Computed values

crystal  space group  case  method  result  experiment
Pd8Al2Sb  Imm2, orthorhombic  -  r²SCAN  energy above hull (E_hull) 68 meV per atom; cohesive energy 4.42 eV/atom; total DOS at the Fermi energy 0.41 per eV per atom; band value of the electronic specific heat coefficient 10.7 mJ/(mol K²); calculated density 9.97 g cm⁻³; energy of formation including the spin-orbit interaction -0.547 eV/atom  -
MgCo2S4  Fd-3m  -  r²SCAN  CV at 50 K 15.4 J/(mol K); CV at 100 K 60.2 J/(mol K); CV at 200 K 124.6 J/(mol K); CV at 298 K 149.1 J/(mol K); CV at 600 K 167.3 J/(mol K); CV at 1000 K 172.2 J/(mol K)  -
Ti4Co6Rh2In3Ga  R-3m, rhombohedral  double counting: fixed, bands: r2scan, kelvin: 600  r²SCAN+DMFT at 600 K with a fixed double counting  smaller of the magnetic-ion shares of the valence and conduction band edge states in DMFT, taken as 0 when no gap exists or a wide band sets it 0.00 %; electronic heat capacity coefficient by DMFT 80 mJ/(mol K²)  -
Sr2Pd3Zn2  C2/m  -  r²SCAN  energy above hull (E_hull) 90 meV per atom; cohesive energy 3.23 eV/atom; total DOS at the Fermi energy 0.40 per eV per atom; band value of the electronic specific heat coefficient 6.65 mJ/(mol K²); calculated density 6.92 g cm⁻³  -
NaIr4P12  Im-3  -  r²SCAN  energy above hull (E_hull) 25 meV per atom; cohesive energy 4.84 eV/atom; total DOS at the Fermi energy 0.47 per eV per atom; band value of the electronic specific heat coefficient 18.9 mJ/(mol K²); calculated density 7.32 g cm⁻³; energy of formation including the spin-orbit interaction -0.702 eV/atom  -
FeCo2Ru5  Cmmm, orthorhombic  same cell size and shape as FeCo2Ni5  PBEsol+DMFT  Sommerfeld coefficient 20.216 mJ/(mol K²)  -
TiNiAl  Amm2, orthorhombic  -  r²SCAN  energy above hull (E_hull) 52 meV per atom; cohesive energy 4.83 eV/atom; total DOS at the Fermi energy 0.65 per eV per atom; band value of the electronic specific heat coefficient 4.59 mJ/(mol K²); calculated density 5.34 g cm⁻³  -
Pd7Bi2Se2  C2/m, monoclinic  -  r²SCAN  energy above hull (E_hull) 82 meV per atom; cohesive energy 3.71 eV/atom; total DOS at the Fermi energy 0.38 per eV per atom; band value of the electronic specific heat coefficient 9.9 mJ/(mol K²); calculated density 10.41 g cm⁻³; energy of formation including the spin-orbit interaction -0.191 eV/atom  -
SrMo6S8  R-3  -  r²SCAN  entropy of lattice vibrations at 50 K 39 J/(mol K); entropy of lattice vibrations at 100 K 118 J/(mol K); entropy of lattice vibrations at 200 K 285 J/(mol K); entropy of lattice vibrations at 298 K 411 J/(mol K); entropy of lattice vibrations at 600 K 656 J/(mol K); entropy of lattice vibrations at 1000 K 843 J/(mol K)  -
ordered CaSe0.75S0.25  P2/c, monoclinic  -  r²SCAN+rVV10  CV at 50 K 12.6 J/(mol K); CV at 100 K 31.6 J/(mol K); CV at 200 K 44.0 J/(mol K); CV at 298 K 47.0 J/(mol K); CV at 600 K 49.2 J/(mol K); CV at 1000 K 49.6 J/(mol K)  -
TmB2C  R-3m, rhombohedral  -  r²SCAN, quasi-harmonic to first order, at constant pressure, with the electrons' part, if any  heat capacity at constant pressure at 300 K (r2SCAN) 66.0 J/(mol K)  -
Sc2Ni  Fd-3m, cubic  -  r²SCAN  CV at 50 K 21.3 J/(mol K); CV at 100 K 47.4 J/(mol K); CV at 200 K 65.7 J/(mol K); CV at 298 K 70.5 J/(mol K); CV at 600 K 73.8 J/(mol K); CV at 1000 K 74.4 J/(mol K)  -
rock salt ScS  -  -  PBEsol with the coupling to phonons  electronic heat capacity coefficient γel 4.10 mJ/(mol K²)  Sommerfeld coefficient 5.16 mJ/(mol K²) (below 9 K, from the specific heat, on a polycrystal)
Co6PtGe4  P3m1, trigonal  -  PBEsol+DMFT  Sommerfeld coefficient 62.03 mJ/(mol K²)  -
stannite-type Cu2CoSiS4  -  -  r²SCAN  CV at 50 K 42.4 J/(mol K); CV at 100 K 92.8 J/(mol K); CV at 200 K 152.0 J/(mol K); CV at 298 K 174.4 J/(mol K); CV at 600 K 192.8 J/(mol K); CV at 1000 K 196.8 J/(mol K)  -
NbSeS  P3m1, trigonal  2/2 SL  PBEsol+DMFT  Sommerfeld coefficient 5.301 mJ/(mol K²)  -